Computed values

Ca3Al2Ge4 (C2/m, No. 12)
functional: r2SCAN meta-GGA
shear modulus G: 38.1 GPa
Young's modulus of elasticity: 93.5 GPa
transverse contraction ratio: 0.23
theoretical density: 3.87 g/cc
B: 55.8 GPa
elastic anisotropy (universal index): 0.64

LaNiAlN (P4/nmm, No. 129)
functional: r2SCAN meta-GGA
optical dielectric constant (real part, 633 nm): 4.3
imaginary dielectric function ε2(633 nm): 6.9

TlUF5 (P21/c)
functional: r²SCAN+U
electron effective mass along c: 34 m_0

NdPS (Pnma, No. 62), at a temperature of 600 K
functional: r2SCAN meta-GGA
wavenumber below which modes carry 50% of the heat in a polycrystal with 100 nm grains: 72 cm-1
wavenumber below which modes carry 90% of the heat in a polycrystal with 100 nm grains: 151 cm-1

TiW2AlC2 (P63/mmc, No. 194)
functional: r2SCAN meta-GGA
zz component of the Ti electric-field-gradient tensor in its principal axis system: 1.41 ×10²¹ V/m²
EFG asymmetry parameter η at the Ti site: 0.00
absolute value of eQV_zz/h at the titanium nucleus: 8.42 MHz
frequency of the uppermost Ti NQR line: 1.80 MHz
zz component of the W electric-field-gradient tensor in its principal axis system: 7.18 ×10²¹ V/m²
EFG asymmetry parameter η at the W site: 0.00

LaFe2Al3 (P6/mmm, No. 191)
functional: r2SCAN meta-GGA
interband imaginary permittivity ε″ at 3 eV: 12
interband imaginary permittivity ε″ at 5 eV: 9.1

BaSrPuN3 (C2/c, No. 15)
functional: HSE06 hybrid DFT
computed minimum direct band gap: 1.23 eV

Ca2Ir2Cu (Immm, No. 71)
functional: PBEsol+SOC
unscreened plasma energy ħω_pl: 4.1 eV
RMS Fermi speed: 0.55 ×10⁶ m/s
sum of the spin-up and spin-down DOS at the Fermi energy: 0.42 per eV per atom
electron-phonon interaction constant λel-ph: 0.27
transport electron-phonon coupling constant: 0.25
phonon energy at which the cumulative transport electron-phonon coupling reaches half its total: 12 meV

Gd2Si2O7 (gadolinium disilicate) (C2/m, No. 12), P = 10 GPa
functional: rigid-ion Morse (force field)
remark: without LO-TO splitting
ω_max(Γ): 1035 cm-1

Fe2Pd3 (Cmcm, No. 63)
functional: r2SCAN meta-GGA
remark: metallic, and in good metals electrons carry most of the heat
K/μ: 3.98
longitudinal speed of sound: 4.76 km s⁻¹
transverse elastic wave velocity vt: 2.07 km s⁻¹
mean sound velocity vm: 2.33 km s⁻¹
characteristic Debye temperature Θ: 287 K
κph,min: 0.85 W/m-K

xenotime yttrium(III) phosphate, at the r2SCAN geometry
functional: r²SCANh
computed band-gap energy: 7.56 eV
observed: optical gap = 8.55 eV (powder, 7 K, exciton peak in VUV luminescence excitation spectrum)

Ta3Mo3Sb2 (R32)
functional: TM
enthalpy of formation: -0.20 eV per atom

SrMgAg (Pnma, No. 62)
functional: r2SCAN meta-GGA
DOS(EF): 0.57 per eV per atom

Sr5Zn2Ga (I4/mcm)
functional: r2SCAN meta-GGA
elastic stiffness constant C11: 39.6 GPa
elastic stiffness constant C12: 17.4 GPa
elastic stiffness constant C13: 15.5 GPa
elastic stiffness constant C33: 38.4 GPa
elastic stiffness constant C44: 17.4 GPa
elastic stiffness constant C66: 13.2 GPa

Al2BiSb (I-42d, No. 122)
functional: r2SCAN meta-GGA
bandgap temperature coefficient dE_g/dT at 300 K: -0.48 meV/K
zero-point renormalization of the band gap: -67 meV
ΔEg at 300 K relative to the static-lattice gap: -161 meV
Eg(300 K) − Eg(0 K): -94 meV
average high-frequency dielectric constant ε∞: 12.00

Ce2BiN (P4/nmm, No. 129)
functional: r²SCAN+rVV10
shear modulus G: 31 GPa
Young's modulus of elasticity: 80 GPa

beta-anhydrous magnesium sulfate, carbon substituting for oxygen, defect on 8d at 0.12, 0.07, 0.34, under the growth conditions where it forms most easily
functional: r²SCAN with HSE06 band edges
charge-state +2 formation energy (EF at the VB maximum): -0.26 eV
charge-state +1 formation energy (EF at the VB maximum): 2.25 eV
charge-state 0 formation energy (EF at the VB maximum): 5.73 eV
charge-state -1 formation energy (EF at the VB maximum): 9.95 eV
charge-state -2 formation energy (EF at the VB maximum): 15.40 eV

Sc2RuIn (P4/mmm, No. 123), P = 1.5 GPa
functional: r2SCAN meta-GGA
electronic density of states near the Fermi level (within about 0.2 eV): 0.312 states/eV per atom
average band velocity magnitude at EF: 6.053 10⁵ m/s

Y3Mg3RhAu2 (P-62m)
functional: r2SCAN meta-GGA
optical dielectric constant (real part, 633 nm): -5.8
imaginary dielectric function ε2(633 nm): 16

La2CuZnSi2 (P-6m2, No. 187)
functional: r2SCAN meta-GGA
interband imaginary permittivity ε″ at 0.5 eV: 20
interband imaginary permittivity ε″ at 0.75 eV: 19
interband imaginary permittivity ε″ at 1 eV: 18
interband imaginary permittivity ε″ at 1.25 eV: 18
interband imaginary permittivity ε″ at 1.5 eV: 16
interband imaginary permittivity ε″ at 2 eV: 18

Ag2CdSiS4 (Pmn21, No. 31), antisite cadmium on the silver sublattice, growth conditions most conducive to defect formation
functional: r²SCAN with HSE06 band edges
charge-state +1 formation energy (EF at the VB maximum): -0.66 eV
charge-state 0 formation energy (EF at the VB maximum): 1.51 eV
charge-state -1 formation energy (EF at the VB maximum): 3.85 eV

Cu2HgSiSeTe3 (Cm, No. 8), Cm-type order, 50% pairs of dissimilar atoms
functional: r2SCAN meta-GGA
enthalpy of formation: -0.11 eV per atom

InGeF5 (Immm, No. 71)
functional: HSE06 hybrid DFT
electronic part of the relative permittivity (εel): 2.51
optical refractive index: 1.58
birefringence: 0.081
sub-bandgap reflectance: 0.051
electronic polarisability: 9.19 Å³ per formula unit

RbZn2(BO3)Cl2 (R32, No. 155), oxygen vacancy defect, growth conditions most conducive to defect formation
functional: r²SCAN with HSE06 band edges
remark: further charges may be stable
charge-state +2 formation energy (EF at the VB maximum): -2.39 eV
charge-state +1 formation energy (EF at the VB maximum): 0.19 eV
charge-state 0 formation energy (EF at the VB maximum): 2.09 eV